Reported measurements

composition	volume of the unit cell (experimental) [Å³]
ScH2 (cubic, Fm-3m, 12 atoms per cell)	109
Ce3AlN (Pm-3m, Z = 1, X-ray powder diffraction)	126
TlClO3 (KBrO3 type, R3m, hexagonal axes, 15 atoms per cell)	259
Ge (Fd-3m, 8 atoms per cell, powder XRD)	181